DFT results

HgGeF6 (space group R-3) by r²SCAN+rVV10 => shear modulus μ 15 GPa, Young's modulus 39 GPa
orthorhombic Cs₂SiAs₂ (space group Ibam) by r²SCAN+rVV10 => volume 35.0 A^3/atom; vs measured: volume 35.06 Å³/atom (diffraction)
rhombohedral InGaN₂ (space group R3̄m) by DFT-HSE06 => calculated smallest direct gap 1.839 eV; vs measured: In0.5Ga0.5N (alloy, wurtzite, P63mc): band gap 1.75 eV (film, 295 K, optical absorption)
PbBr2 (space group P-62m) by r²SCAN, of the electrons alone => double refraction 0.051, optical refractive index 2.495; vs measured: PbBr2 (Pnma): refractive index 2.53 (white light)
monoclinic EuSb₂TeO₈ (space group C2) by DFT-r2SCAN => calculated density 6.96 g/cm3, energy above the convex hull of competing phases 12 meV atom⁻¹, cohesive energy per atom 4.48 eV per atom
tetragonal NdOs₄B₄ (space group P4₂/n) by DFT-PBE => calculated density 13.54 g/cm3, energy above the convex hull of competing phases -35 meV atom⁻¹, Fermi-level density of states 0.77 per eV per atom
rhombohedral GeBi₂Te₄ (space group R3m), 2D slab, 1 layer by DFT-PBEsol (remark: doubtful: it includes the strain energy of another functional's geometry) => cleavage energy 0.20 J/m2
orthorhombic MgMnSeTe (space group Pmm2) by DFT (LDA) => direction-averaged hole mass m_h (harmonic mean) 0.771 m_0, max. atomic spin moment m_s 4.459 μB
KICl (space group I4/mmm) by r²SCAN+rVV10 (remark: without LO-TO splitting) => ω_max(Γ) 205 cm^-1
half-Heusler ScNiBi (space group F4̄3m) by DFT-PBEsol => min. optical phonon freq. at Γ (imag. as negative) 180.7 cm^-1, average lattice thermal conductivity at room temperature 11.35 W m⁻¹ K⁻¹, direction-averaged lattice contribution to the thermal conductivity at room temperature with every element isotopically pure 11.46 W m⁻¹ K⁻¹
Tl2CuInCl6 (space group R3) by r²SCAN+rVV10 => ΔH_f -1.21 eV per atom
hexagonal KVCl₃ (space group P6₃/mmc) by r²SCAN+U => calculated density 2.58 g/cm3, energy above the convex hull of competing phases -18 meV atom⁻¹
monoclinic NaFe₂VS₄ (space group Cm), element: Fe by r²SCAN+U+V (U and V by linear response) => highest r2SCAN+U+V on-site magnetic moment 3.37 μB
rhombohedral RbCl₃ (space group R3̄m) by DFT-r2SCAN => r2SCAN high-frequency relative permittivity 3.28
PdRhTe2 (space group P-3m1) by BEEF-vdW => ΔH_f -0.32 eV per atom
cubic perovskite lead titanium oxide by r²SCAN+rVV10 => volume 12.1 A^3/atom; vs measured: PbTiO3 (P4mm): volume 12.63 Å³/atom (diffraction)
rhombohedral Cs₅Lu₃Cr₂S₁₀ (space group R3̄m) by r²SCAN+rVV10 (remark: the magnetic order is undecided) => magnetic moment per atom 0.00 Bohr magnetons per atom
rhombohedral NaNCO(112̄0) surface (space group R3m), 6.9 Å film by DFT-PBE => calculated smallest direct gap 4.689 eV
rhombohedral CaNiO₃ (space group R3̄), no spin by DFT-r2SCAN => calculated density 4.37 g/cm3, cohesive energy per atom 4.87 eV per atom
K2TaNbO6 (space group R3m) by DFT-r2SCAN => volume 12.9 A^3/atom
La2Mn2Co15 (space group R-3m) by DFT-r2SCAN => volume 13.4 A^3/atom
orthorhombic lithium fluoroborate (LiBF₄) (space group Pnma) by r²SCAN, of the electrons alone, at long wavelengths => optical refractive index 1.344, double refraction 0.000
2H-CuScO2 (space group P63/mmc) by revPBE => volume 13.3 A^3/atom; vs measured: volume 12.74 Å³/atom (290 K, diffraction)
cubic PtAsS (space group P2₁3), wavelength: 633, thickness: 200 by DFT-PBEsol => b* value -2, CIELAB chroma C*_ab 7, solar absorptance of a flat surface 52 %, T_vis (daylight, 200 nm thick film) 0.0 %, width of the photon-energy interval showing hyperbolic behaviour 0.00 eV, reflectance contrast between polarisations at 633 nm 0 points
triclinic GeSi₂Se₆ (space group P1) by DFT-r2SCAN => calculated density 3.72 g/cm3, cohesive energy per atom 3.58 eV per atom
AlB2-type zirconium boride by r²SCAN+rVV10 => ΔH_f -1.09 eV per atom; vs measured: formation enthalpy -322.6 kJ/mol (single crystal, 298.15 K, recommended value)
cubic Mg₄Ir₇As₆ (space group Im3̄m) by DFT-PBE => volume 16.1 A^3/atom; vs measured: volume 15.53 Å³/atom (diffraction)
orthorhombic Be₂₄B₄C₁₁ (space group Imm2) by r²SCAN+rVV10 => calculated density 2.48 g/cm3, energy above the convex hull of competing phases 42 meV atom⁻¹, cohesive energy per atom 5.44 eV per atom
trigonal Nb₄WCN₄ (space group P3m1) by PET-OMat-S (machine-learned potential) => G_H 192.8 GPa, Young's modulus (Voigt–Reuss–Hill average) 479.9 GPa, second-order elastic constant C11 558.3 GPa, second-order elastic constant C12 181.5 GPa, second-order elastic constant C13 162.1 GPa, second-order elastic constant C33 701.7 GPa
ilmenite magnesium metastannate by DFT-r2SCAN => calculated density 5.62 g/cm3, energy above the convex hull of competing phases 9 meV atom⁻¹, cohesive energy per atom 5.01 eV per atom
WC-type niobium mononitride by DFT-r2SCAN => T_vis (daylight, 200 nm thick film) 0.0 %
tetragonal Th(SO₄)(SeO₄) (space group I4̄m2) by DFT-r2SCAN => ΔH_f -1.92 eV per atom